DFT results

Task: estimate the PBE0 result for Cs2RbK3At6 in Cm.
Answer: calculated band gap 4.54 eV

Task: estimate the rVV10 result for Hf4TeSe3 in I4mm.
Answer: calculated band gap 0.00 eV

Q: What does HSE06 hybrid DFT give for Cu2TeS in R3m?
A: The calculated band gap is 0.00 eV.

Q: What does HSE06 hybrid DFT give for Rb2CdMnF6 in Fm-3m?
A: The calculated band gap is 3.82 eV.

Task: estimate the r2SCAN meta-GGA result for La3In2Ga3O12 in Ia-3d.
Answer: calculated band gap 3.48 eV

Q: What does B1WC give for BaSiCl6 in Fm-3m?
A: The calculated band gap is 4.29 eV.

Task: estimate the r2SCAN+rVV10 result for KBaInBr6 in P-31c.
Answer: calculated band gap 3.22 eV

Q: What does r2SCAN+rVV10 give for Ag2CdSiSeS3 in Pmn21?
A: The calculated band gap is 1.23 eV.

Q: What does HSE06 hybrid DFT give for Tl3TbBi2Te6 in C2/m (remark: 4f levels left out)?
A: The calculated band gap is 1.05 eV.

Q: What does DD-RSH-CAM give for Ba2SrI6 in P-62m (under uniaxial strain of +0.8% in the [11-20] direction)?
A: The calculated band gap is 4.46 eV.

Q: What does r2SCAN meta-GGA give for Dy3ONS2 in C2/m (remark: 4f levels left out)?
A: The calculated band gap is 2.55 eV.

Task: estimate the HSE06 hybrid DFT result for Al(OH)3 in P212121.
Answer: calculated band gap 7.90 eV

Q: What does mBEEF give for Hf2Ni8AgHg in P-4m2 (1/1 superlattice)?
A: The calculated band gap is 0.00 eV.

Q: What does HSE06 hybrid DFT give for LaCu3AlTc3O12 in R-3?
A: The calculated band gap is 1.71 eV.

Task: estimate the HSE06 hybrid DFT result for Tb(SH)3 in P63/m (remark: 4f levels left out).
Answer: calculated band gap 3.16 eV

Task: estimate the r2SCAN meta-GGA result for Lu2HfN2S2 in I4/mmm (keeping the Ce2HfN2S2 lattice).
Answer: calculated band gap 1.31 eV

Task: estimate the HSE06 hybrid DFT result for scheelite LuVO4 (+1% isotropic strain within the (110) plane).
Answer: calculated band gap 4.12 eV
Experiment gives unstrained LuVO4 (I41/amd) a band gap of 3.8 eV (single crystal).

Task: estimate the HSE06 hybrid DFT result for RbNdHgTe3 in Cmcm (remark: 4f levels left out).
Answer: calculated band gap 1.63 eV

Task: estimate the HSE06 hybrid DFT result for Na4Np3TiS8 in R-3m.
Answer: calculated band gap 0.93 eV

Task: estimate the MVS result for LuCo in Cmcm.
Answer: calculated band gap 0.00 eV

Task: estimate the r2SCAN0 result for Ti3Pt2NiSi3 in Imm2.
Answer: calculated band gap 1.99 eV

Q: What does HSE06 hybrid DFT give for Na16In4GeTe12 in I23?
A: The calculated band gap is 1.88 eV.

Task: estimate the HSE06+D3(BJ) result for TiTe2 in Cm.
Answer: calculated band gap 0.00 eV
When TiTe2 (P-3m1) is measured, the band gap is 0 eV (metallic, no gap).

Task: estimate the HSE06 hybrid DFT result for Ba2CdSbP in P21/m.
Answer: calculated band gap 1.03 eV